Calculated properties

DFT (LDA) gives SrPd2Al (Pmmn) (remark: doubtful: it includes the strain energy of another functional's geometry) a formation energy per atom of -0.74 eV/atom.

DFT (r2SCAN) predicts that tetragonal Ce2PS (I41/amd, #141) has a (ρλ)_max (worst transport axis) of 25.3 ×10⁻¹⁶ Ω m².

DFT (r2SCAN) gives tetragonal Fe4C (I4/mmm, #139) a r²SCAN-calculated μ_0M_s of 2.29 T.

hybrid DFT (HSE06) gives monoclinic AcCO (C2/m, #12) a calculated smallest direct gap of 4.60 eV, a calculated E_gap with SO coupling of 4.51 eV and a calculated spin-orbit-corrected direct band-gap energy of 4.60 eV.

DFT (r2SCAN) gives L12 YbAl3 a modulus of elasticity in shear of 71.7 GPa, a Young's modulus of 164 GPa, a Poisson's coefficient ν of 0.14, a theoretical density of 5.70 g/cm3, a bulk modulus of 76.3 GPa and an elastic anisotropy index Aᵁ of 0.05. In experiments on it, the shear modulus is 73.6 GPa (polycrystal, 295 K, resonant ultrasound spectroscopy), the Young's modulus is 174 GPa (polycrystal, hot-pressed, resonant ultrasound spectroscopy), the Poisson's ratio is 0.181 (polycrystal, 97% dense, 295 K, resonant ultrasound spectroscopy), the density is 5.683 g/cm³ (X-ray density) and the bulk modulus is 65.2 GPa (powder, 295 K, synchrotron X-ray diffraction in a diamond anvil cell to 40 GPa).

DFT (r2SCAN) gives the (01-1) surface plane of triclinic Ag8PbMg16CdGa6S32 (P1, #1) (remark: may be polar) a surface energy γ of 0.53 J/m².

DFT (r2SCAN) predicts that hexagonal HfCu2 (P6/mmm, #191) has a volume-normalized absorption cross section of a small nanosphere in water (400–700 nm) of 17 μm²/μm³ and a volume-normalized absorption cross section of a small nanosphere in water (700–1350 nm) of 4.2 μm²/μm³.

DFT (r2SCAN) gives monoclinic KAu(IO3)4 (C2, #5) a mean phonon frequency ⟨ω⟩ for K atoms of 101 cm^-1, a mean phonon frequency ⟨ω⟩ for Au atoms of 151 cm^-1, a mean phonon frequency ⟨ω⟩ for I atoms of 188 cm^-1 and a mean phonon frequency ⟨ω⟩ for O atoms of 413 cm^-1.

r2SCAN+U gives orthorhombic Rb2CuClF3 (Aea2, #41) a Curie temperature of 7.3 K, a mean-field estimate of the ordering temperature of 18 K, a TCW of 18 K and a magnon energy bandwidth of 19 meV.

rVV10 predicts that trigonal TiMo3S4Te4 (P3m1, #156) (+0.5% uniaxial strain along [11-20]) (remark: without LO-TO splitting) has a top zone-centre optical mode of 400 cm^-1.

MACE-MPA-0 (machine-learned potential) predicts that tetragonal FeCoGaGe (P4/nmm, #129) (1 + 1 superlattice) has a mean atomic volume of 11.9 Å^3/atom.

r2SCAN+rVV10 shifted to the HSE06 gap gives triclinic C7H7NO3S (P-1, #2) a principal refractive index at 589 nm (32° from b) of 1.59, a refractive index (589 nm, 48° from c) of 1.98 and a refractive index (589 nm, 42° from c) of 2.23.

DFT (LDA) predicts that PbSiCSn (Pmm2) (remark: doubtful: it includes the strain energy of another functional's geometry) has a formation energy per atom of 0.65 eV/atom.

DFT (PBEsol) predicts that tetragonal Li2EuGeS4 (I-42m, #121) has a Eu spin moment of 6.76 Bohr magnetons.

DFT (LDA) gives a freestanding sheet of rhombohedral MgAl2Se4 (R-3m, #166) (1 layer) a directional harmonic mean hole mass ⟨1/mh*⟩⁻¹ of 0.506 m_0.

r2SCAN+U predicts that CoAlOsO6 (P-31c) has a μ0M of 0.26 T and a spin polarisation at the Fermi level of -100 %.